Simulation summary

Formula	Symmetry	Case	Method	Remark	Result	measured
niobium trisulphide-I	-	atomically thin sheet, 1-layer	r2SCAN+D3(BJ)	-	cleavage energy 0.4 J m-2	-
C₂H₅N₃NaO₄PS	P-1, #2	-	r2SCAN+rVV10	-	modulus of elasticity in shear 8.4 GPa; Young's modulus of elasticity 22.6 GPa; ν 0.35; volumetric mass density 1.95 g/cc; bulk modulus 22.5 GPa; AU 2.5	-
Sr₂Ir₃PtSi₄	P-4m2, #115	-	DFT (r2SCAN)	-	absorptive part of the interband relative permittivity at 0.5 eV 64; absorptive part of the interband relative permittivity at 0.75 eV 49; absorptive part of the interband relative permittivity at 1 eV 43; absorptive part of the interband relative permittivity at 1.25 eV 40; absorptive part of the interband relative permittivity at 1.5 eV 24; absorptive part of the interband relative permittivity at 2 eV 10	-
MgTa₄Rh₅	P4/mmm, #123	-	DFT (r2SCAN)	-	DOS at the Fermi level 0.78 per eV per atom	-
BaLaInO4	Pca21	-	DFT (r2SCAN)	-	ΔEf -2.8 eV per atom	-
SrAl₂Si₂	Pnma, #62	-	DFT (r2SCAN)	-	modulus of elasticity in shear 33.8 GPa; Young's modulus of elasticity 86.4 GPa; ν 0.28; volumetric mass density 2.95 g/cc; bulk modulus 64.5 GPa; AU 0.34	SrAl2Si2 (alpha, trigonal CaAl2Si2-type, P-3m1): bulk modulus 64 GPa (powder, 300 K, high-pressure synchrotron XRPD)
ScMg2	P6/mmm	-	DFT (r2SCAN)	-	Sc-site Vzz -2.76 ×10²¹ V/m²; (Vxx − Vyy)/Vzz at the Sc site 0.00; magnitude of CQ(Sc) 14.7 MHz; frequency of the uppermost Sc NQR line 3.15 MHz; Mg-site Vzz 1.22 ×10²¹ V/m²; (Vxx − Vyy)/Vzz at the Mg site 0.00	-
La₃Si₂	P4/mbm, #127	-	DFT (r2SCAN)	-	DOS at the Fermi level 0.80 per eV per atom	-
CoTa₃S₆	P6₃22, #182	(0001) slab	DFT (r2SCAN)	-	E_vac − EF 4.5 eV	-
LiLuPdSi	F-43m	-	LDA (VWN)	-	conduction-band effective mass 0.42 m₀	-
glassy SiBN:H (15 at.% Si, 17 at.% B, 38 at.% N and 30 at.% H, density 1.950 g/cm³)	-	-	r2SCAN+rVV10	a learned potential made the glass	Cahill-Pohl lower limit to the thermal conductivity at 300 K 1.4 W/m-K; Cahill–Pohl κ_min(T → ∞) 1.9 W/m-K; longitudinal sound velocity 7.24 km/s; transverse sound velocity 4.15 km/s	-
Li₄CuNBr₂	Immm, #71	-	DFT (r2SCAN)	-	Li-site Vzz -0.32 ×10²¹ V/m²; (Vxx − Vyy)/Vzz at the Li site 0.19; magnitude of CQ(Li) 0.313 MHz; frequency of the uppermost Li NQR line 0.157 MHz; Cu-site Vzz -10.4 ×10²¹ V/m²; (Vxx − Vyy)/Vzz at the Cu site 0.15	-
BaCaCdAsBi	Cmc2₁, #36	-	TM	doubtful: it includes the strain energy of another functional's geometry	ΔEf -0.9 eV per atom	-
SeOF2	P21/m	at 2 GPa	HSE06+D3	-	calculated energy band gap 5.5 eV	-
BaCaN	F-43m	-	r2SCAN+rVV10	-	ΔEf -0.7 eV per atom	-
Pr₅Ru₃Al₂	I2₁3, #199	-	DFT (r2SCAN)	-	incompressibility 77 GPa	-
Ga6As5Sb	P-4m2	-	DFT (r2SCAN)	-	minimum optical phonon frequency ω_min at the Γ point (imaginary modes negative) 49.65 cm^-1; κl,avg (300 K) 25.11 W/m-K; lattice contribution to the thermal conductivity normal to the c axis at 300 K 28.40 W/m-K; average lattice thermal conductivity of the isotopically pure crystal at 300 K 25.64 W/m-K	-
Hf₃N	R-3c, #167	-	DFT (r2SCAN)	-	Hf-site Vzz -20.5 ×10²¹ V/m²; (Vxx − Vyy)/Vzz at the Hf site 0.17; magnitude of CQ(Hf) 1668 MHz; frequency of the uppermost Hf NQR line 357 MHz; N-site Vzz -0.27 ×10²¹ V/m²; (Vxx − Vyy)/Vzz at the N site 0.00	-
MgPtTeO6	P42nm	-	DFT (r2SCAN)	-	calculated SOC-corrected minimum direct gap 1.17 eV	-
KGe2V3O9	P63/mmc	-	r2SCAN+U	-	magnitude of CQ(Ge) 15.9 MHz; frequency of the uppermost Ge NQR line 2.65 MHz; V-site Vzz 8.80 ×10²¹ V/m²; (Vxx − Vyy)/Vzz at the V site 0.02; magnitude of CQ(V) 11.1 MHz; frequency of the uppermost V NQR line 2.37 MHz	-
BeZnSn₂N₄	I-4, #82	using the BeZnGe₂N₄ cell parameters	M06-SX	-	calculated energy band gap 2.7 eV	-
LiTaO2	P63/mmc	-	DFT (r2SCAN)	-	ΔEf -2.6 eV per atom	-
ordered Hf₀.₅Ti₀.₅S₂	C2/m, #12	for T = 300 K	r2SCAN+rVV10	-	phonon thermal conductivity 3.6 W/m-K; isotopically pure lattice thermal conductivity 3.6 W/m-K; phonon thermal conductivity κph in grains of size 100 nm 2.5 W/m-K; lattice contribution to the thermal diffusivity 2.0 mm²/s; volumetric specific heat at constant volume 1.78 MJ/(m³ K); heat-capacity-weighted anharmonic linewidth-to-frequency ratio in percent 7.2	-
Cs2RbNiBr6	P-3m1	-	r2SCAN+U+rVV10	-	average Bader volume of Cs 37.0 Å3; average Bader volume of Rb 28.1 Å3; average Bader volume of Ni 11.0 Å3; average Bader volume of Br 36.9 Å3	-